| Crystal | Space group | System | observed | Functional | Remark | Result |
|---|---|---|---|---|---|---|
| AgBBr4 | I-4 | - | - | DFT-r2SCAN | - | bulk modulus 12 GPa |
| Cl8NpSn2Tl | P-1 | - | - | DFT-HSE06 | - | calculated band gap 3.27 eV |
| CrNbB3 | Cmcm | random alloy | - | DFT-r2SCAN | - | mean nearest neighbour distances (Cr–B) 2.34 Å; mean nearest neighbour distances (Nb–B) 2.39 Å |
| AlCu4Y | Cmmm | - | - | DFT-r2SCAN | - | mean Bader basin volume (Y) 15.3 Å³; mean Bader basin volume (Cu) 16.2 Å³; mean Bader basin volume (Al) 10.3 Å³ |
| As2BaFe2 | I4/mmm | - | As2BaFe2 (phase not stated): band gap 0 eV (a metal, no gap) | DFT-r2SCAN | - | calculated band gap 0.00 eV |
| Ag2In3La2 | Cmcm | - | - | DFT-r2SCAN | - | nearest neighbours (In–In) 2.78 Å; nearest neighbours (Ag–In) 2.80 Å; nearest neighbours (La–In) 3.34 Å |
| As2PtRb2S6 | P-3 | - | - | r²SCAN+rVV10 | - | field gradient Vzz (Rb) -2.10 ×10²¹ V/m²; field gradient's asymmetry (Rb) 0.00; quadrupole coupling size (Rb) 6.78 MHz; highest NQR line (Rb) 3.39 MHz; field gradient Vzz (As) -19.5 ×10²¹ V/m²; field gradient's asymmetry (As) 0.00 |
| HfNi5 | F-43m | - | - | DFT-r2SCAN | - | mean linear thermal expansion at 300 K 10.3 ppm/K; mean linear thermal expansion from 300 to 1000 K 10.9 ppm/K; fully quasi harmonic thermal expansion at 300 K 10.9 ppm/K; mean Gruneisen parameter at 300 K 1.91; thermal pressure at 300 K 6.2 MPa/K; zero point swelling 0.44 % of volume |
| Cs2IrS2 | Immm | - | - | DFT-HSE06 | - | calculated band gap 0.00 eV |
| HoNiSb | F-43m | - | band gap 0.15 eV (thermal activation gap) | DFT-HSE06 | 4f levels left out | calculated least direct gap 1.54 eV; calculated band gap with spin-orbit coupling 0.43 eV; calculated least direct gap with spin-orbit coupling 1.46 eV |
| AlHfLiNi | F-43m | - | - | DFT-r2SCAN | - | volume 14.0 Å³ per atom |
| S_Si at the WSi2(110)/Si(001) interface | - | 0.56×10¹⁴/cm² | - | DFT-r2SCAN | an idealized interface; this method failed its lab check | shift of the electron barrier (doped less clean) 0.05 eV |
| Y2VO5 | C2/c | (110) surface, ending in O over VO | - | r²SCAN+U | - | surface energy 0.87 J/m² |
| ordered CdGeAs0.5P1.5 (001) | C2 | a half layer of As termination above Cd | - | DFT-r2SCAN | - | empty surface states below conduction bottom 0.18 eV; tensile surface stress averaged over directions 2.4 N/m |
| amorphous Ge49Sb7Se31S13 | - | - | - | r²SCAN+rVV10 | a learned potential made the glass | density 4.628 g/cm³; Young's modulus 33.4 GPa; mean coordination 3.07; mean bond length 2.468 Å; formation energy -0.0967 eV/atom |
| BiKSr | Pnma | - | - | r²SCAN+rVV10 | - | elastic constant (C11) 20.3 GPa; elastic constant (C12) 13.4 GPa; elastic constant (C13) 14.0 GPa; elastic constant (C22) 37.3 GPa; elastic constant (C23) 20.9 GPa; elastic constant (C33) 38.1 GPa |
| ordered CaPtSi0.75Ge0.25 | R3 | - | - | MACE-MPA-0 (machine-learned potential) | - | formation energy -0.95 eV per atom |
| BaCaOSe | P63mc | - | - | DFT-r2SCAN | - | static dielectric constant 9.9 |
| Cu3AsSe3S | Cm | (20-1) surface, ending in Cu2SeS over AsSe2 | - | DFT-r2SCAN | - | work function 5.56 eV |
| CdPb2S2Se | P3m1 | - | - | HSE12 | doubtful | electron effective mass 0.19 electron masses |
| C10H14N3O8P | P-1 | - | - | r²SCAN+rVV10 | - | nearest neighbours (H–O) 0.98 Å; nearest neighbours (C–H) 1.08 Å; nearest neighbours (O–N) 1.23 Å; nearest neighbours (C–O) 1.24 Å; nearest neighbours (C–C) 1.37 Å; nearest neighbours (C–P) 1.78 Å |
| Ir2TiZn | Fm-3m | - | - | DFT-r2SCAN | - | unscreened plasma energy of free electrons 1.61 eV; lowest plasmon 15.37 eV; sunlight absorbed by an opaque piece 44 %; daylight through a 10 nm film 18 %; mean interband ε2 from 800 to 2500 nm 28 |
| CuP2 | P21/c | holes | - | r²SCAN + SOC | The undoped crystal's own electrons and holes change the coefficient by 10 μV/K or more up to 10¹⁸ per cm³ at 900 K, and the second set's often at heavier doping and lower temperature too. Those values hang on the gap, and on giving electrons and holes the same relaxation time. r2SCAN usually makes a gap too narrow. HSE06 gives these bands a gap of 1.52 eV | highest power factor over relaxation time (300 K) 27 ×10¹⁰ W/(m K² s); highest power factor over relaxation time (600 K) 64 ×10¹⁰ W/(m K² s); highest power factor over relaxation time (900 K) 88 ×10¹⁰ W/(m K² s) |
| In6P4SbAs | Cm | - | - | GFN1-xTB (tight binding) | - | highest zone-centre vibration of the computed cell 341.8 cm⁻¹ |
| Y2Pd5Ge2 | P4/mmm | - | - | DFT-r2SCAN | - | resistivity times mean free path along worst axis 29.0 ×10⁻¹⁶ Ω m² |
| C3HfNbTa | Imm2 | uniaxial strain ∥ [100]: -1.5%, transverse dimensions constant | - | BEEF-vdW | - | calculated band gap 0.00 eV |
| ordered CdSnAs0.5P1.5 | C2 | - | - | G0W0 with spin-orbit coupling | - | calculated band gap 0.84 eV |
| ZrSnO4 | P2/c | - | - | DFT-r2SCAN | without LO-TO splitting | highest zone-center phonon 749 cm⁻¹ |
| Mn2Ge | P63/mmc | dilute As solute | - | DFT-r2SCAN | it replaces Ge | heat of solution at saturation 0.50 eV; change of volume 1.4 Å³ per solute atom |
| CuGaMnPt | F-43m | - | - | DFT-r2SCAN | - | absorption of a small sphere in water (400 to 700 nm) 22 μm²/μm³; absorption of a small sphere in water (700 to 1350 nm) 7.9 μm²/μm³ |
| P-4m2 InGaSb2(100) [zincblende (110)] on top of Pnma LaScO3(100) | - | - | - | r²SCAN+rVV10 | - | work of separation 0.618 J/m²; shortest distance across 1.91 Å; interface dipole 1.12 eV |
| BaRh2Zn | R3m | - | - | DFT-r2SCAN | - | states at the Fermi level per eV per atom of its element (Ba 5d) 0.12; states at the Fermi level per eV per atom of its element (Rh 4d) 1.49; states at the Fermi level per eV per atom of its element (Zn 3d) 0.021 |